Simulation summary

Task: estimate the r²SCAN+U result for a (0 0 1) slab of barium molybdenum oxide (BaMoO3) (Cm, no. 8) (top layer 3 O, then Ba, from the bulk band edges).
Answer: surface ionization energy 3.77 eV

Task: estimate the r²SCAN+rVV10 result for a neutral In vacancy (site 8 of 8) in a sheet of In4Se3S (32-atom cell, from the pure elements) (remark: doubtful: it includes the strain energy of another functional's geometry).
Answer: formation energy 2.82 eV

Task: estimate the r²SCAN+rVV10 result for AuCl (I41/amd) (remark: without LO-TO splitting).
Answer: highest zone-center phonon frequency 327 cm⁻¹

Q: What does r²SCAN+rVV10 give for ordered RbBr0.2Cl0.8 (C2/m, no. 12)?
A: The elastic constant (C46) is -6.2 GPa.

Task: estimate the r²SCAN result for strontium titanium oxide (Sr4Ti4O11) (Amm2, no. 38) (remark: the magnetic order is undecided).
Answer: largest atomic moment 0.24 μB, magnetisation 0.09 T, size of the spin polarisation at Fermi level 62 % and lead of parallel spins over the best other order 0.0 meV per magnetic atom

Q: What does r²SCAN+rVV10 give for mercury tin sulfide (HgSnS) (P21/m, no. 11)?
A: The mean phonon frequency (Hg) is 40 cm-1, the mean phonon frequency (Sn) is 92 cm-1 and the mean phonon frequency (S) is 197 cm-1.

Q: What does PET-MAD-S 1.6 (machine-learned potential) give for ordered Cd0.5Hg0.5Te (R3m, no. 160)?
A: The lowest optical phonon at the zone centre (negative if imaginary) is 10.67 cm⁻¹.

Task: estimate the r²SCAN+rVV10 result for Na2AgSnBr5 (Cmc21).
Answer: energy above hull 68 meV/atom, cohesive energy 2.92 eV/atom, density 4.22 g/cm³ and formation energy with spin-orbit coupling -1.099 eV/atom

Task: estimate the HSE result for a Pt atom occupying a Si site in SiO2 glass (mean across sites) (remark: this method failed its lab check; a learned potential made the glass; HSE06 spreads holes too much in silica).
Answer: effective correlation energy U (charge 0) 2.37 eV and effective correlation energy U (charge -1) 1.72 eV

Q: What does r²SCAN give for the 121Sb Mössbauer spectrum of Na3CeSb2S6 (C2/m)?
A: The isomer shift against InSb (Sb) is -9.09 mm/s, the quadrupole coupling (Sb) is 0.15 mm/s, the field gradient Vzz (Sb) is -0.35 ×10²¹ V/m² and the field gradient's asymmetry (Sb) is 0.34.

Q: What does r²SCAN+rVV10 give for Ag2SbSiTe4 (Fmm2, no. 42)?
A: The bulk modulus is 39 GPa.

Task: estimate the HSE06+BSE result for ordered CaS0.5Se0.5 (P4/mmm, no. 123).
Answer: refractive index at 589 nm with excitons 2.525

Task: estimate the r²SCAN result for the Ca-Pt-Zn compound Ca3PtZn2 (Pnma, no. 62).
Answer: mean Bader basin volume (Ca) 16.6 Å³, mean Bader basin volume (Pt) 34.5 Å³ and mean Bader basin volume (Zn) 35.4 Å³

Task: estimate the r²SCAN result for YF3 (P63/mmc) (remark: has imaginary modes; without LO-TO splitting).
Answer: highest zone-center phonon frequency 492 cm⁻¹
In the lab, YF3 (Pnma) shows a highest zone-centre phonon of 514 cm⁻¹ (295 K, polarized Raman).

Task: estimate the HSEsol+SOC result for HfW3C2As2 (P3m1, no. 156) (in the unit cell of HfTa3C2As2).
Answer: calculated band gap 0.00 eV

Q: What does r²SCAN+rVV10 give for barium manganese bismuth oxide (Ba2Mn2Bi2O) (P63/mmc, no. 194)?
A: The energy above hull is 0.0 meV/atom, the cohesive energy is 4.03 eV/atom, the density is 6.85 g/cm³ and the formation energy with spin-orbit coupling is -1.251 eV/atom.